Calculated properties

At the RPA@r2SCAN level, PtSi2 (Fm-3m) shows a formation energy of -0.34 eV per atom.
According to DFT-r2SCAN, orthorhombic VRu6Ga5 (Immm) has a formation energy of -0.41 eV per atom.
According to r2SCAN+U, rhombohedral NiFe(BO3)2 (R-3) has a formation energy of -1.97 eV per atom.
According to DFT-r2SCAN, cubic La6Zn23Ge (Fm-3m) has a formation energy of -0.35 eV per atom.
At the r2SCAN+D3(BJ)-ATM level, monoclinic In3Ga3Sb2AsP3 (Cm) shows a formation energy of -0.29 eV per atom.
According to MACE-MPA-0 (machine-learned potential), trigonal Ba2NiZn3Si2 (P3m1) has a formation energy of -0.25 eV per atom.
According to DFT-PBE, monoclinic NaSb (P2_1/c) has a formation energy of -0.33 eV per atom. Experiment gives it a formation enthalpy of -66.2 kJ/mol, or -0.343 eV per atom (at 298 K).
At the DFT-r2SCAN level, tetragonal MgNb2Ru5B2 (P4/mbm) shows a formation energy of -0.41 eV per atom.
According to DFT-r2SCAN, orthorhombic RbBePO4 (Pna2_1) has a formation energy of -2.70 eV per atom.
At the DFT-r2SCAN level, monoclinic K3Sr2RhO6 (C2/m) shows a formation energy of -1.84 eV per atom.
At the DFT-PBEsol level, rhombohedral BaB2SiO6 (R-3) shows a formation energy of -2.78 eV per atom.
At the r2SCAN+SOC level, Pd3CuAgSb (Pmmm) (1 + 1 superlattice) (remark: doubtful: it includes the strain energy of another functional's geometry) shows a formation energy of -0.21 eV per atom.
According to HSE06+D3, cubic BSb (F-43m) has a formation energy of 0.28 eV per atom.
At the SevenNet-0 (machine-learned potential) level, trigonal CuHfN2 (P3m1) shows a formation energy of -0.71 eV per atom.
At the DFT-HSE06 level, tetragonal Nb2Ga (I4/mmm) (remark: doubtful: it includes the strain energy of another functional's geometry) shows a formation energy of -0.26 eV per atom.
According to DFT (LDA), hexagonal Mg3PtZn3Ge2 (P-62m) has a formation energy of -0.33 eV per atom.
At the SevenNet-l3i5 (machine-learned potential) level, rhombohedral Sr2LaBiO6 (R-3) shows a formation energy of -2.38 eV per atom.
According to DFT-r2SCAN, monoclinic GeVF5 (C2/c) has a formation energy of -2.78 eV per atom.
According to DFT-r2SCAN, tetragonal Mo3Pd2 (I4/mmm) has a formation energy of 0.07 eV per atom.
At the DFT-HSE06 level, orthorhombic Hf5C4As (Immm) shows a formation energy of -0.92 eV per atom.
According to HSE06+D3, CdSnSb2 (I-42d) has a formation energy of 0.00 eV per atom.
At the DFT-r2SCAN level, triclinic Ru3O4 (P-1) shows a formation energy of -0.96 eV per atom.
At the PET-OMat-S (machine-learned potential) level, monoclinic TiV3C2AsP (Cm) shows a formation energy of -0.72 eV per atom.
According to DFT-r2SCAN, cubic RhGe63 (P-43m) has a formation energy of 0.01 eV per atom.